Simulation summary

At the r²SCAN level, stannous metaphosphate (R-3, no. 148) shows a theoretical energy band gap of 4.4 eV.

Experimentally, UAs2 (P4/nmm) has a band gap of 0 eV (a metal, no gap). According to r²SCAN, uranium diarsenide (P4/nmm, no. 129) has a theoretical energy band gap of 0.0 eV.